Computed values

1. fluorite-type PtAl2 (space group Fm-3m, cubic), at 3 gigapascals: PET-OMat-S (machine-learned potential) minimum optical phonon frequency ω_min at the Γ point (imaginary modes negative) 229.4 cm⁻¹
2. MgFe2TeCl4 (space group C2), double counting: following, kelvin: 600: PBEsol+DMFT at 600 K minimum of the magnetic-ion character at the VBM and at the CBM (DMFT, 0 if gapless or if the gap is set by a wide band) 61 %
3. rhombohedral GeSiC2 (space group R3m, rhombohedral), +2% (0001) biaxial strain: PBEsol a 3.210 Å, c lattice constant 16.09 Å, theoretical density 4.327 g/cc, average nearest-neighbor distance 1.781 Å, minimum first-shell distance around Si 1.960 Å, distance from silicon to the furthest atom in its first coordination sphere 1.960 Å
4. zinc-blende PdH: PBEsol with the coupling to phonons electronic specific heat coefficient γ 1.42 mJ/(mol K²)
5. cubic MgO (space group Fm-3m, cubic): PET-OMat-S (machine-learned potential) cell volume per atom 9.6 Å³/atom; vs measured: volume 9.33 Å³/atom (diffraction)
6. trigonal TiRu3Al2 (space group P-3m1, trigonal): PBEsol density of states within about 0.2 eV of the Fermi energy 0.597 states/eV per atom, polycrystalline shear modulus in the Voigt-Reuss-Hill approximation 112.4 GPa, isotropic Young's modulus in the Voigt–Reuss–Hill (VRH) scheme 289.2 GPa, second-order elastic constant C11 379.9 GPa, second-order elastic constant C12 149.6 GPa, second-order elastic constant C13 145.9 GPa
7. tetragonal YAgBi2 (space group P4/nmm, tetragonal): linear response in PBEsol dimensionless e-ph coupling constant 0.33
8. rhombohedral Be3ZnPo4 (space group R3m, rhombohedral): r2SCAN low-frequency dielectric constant 10.9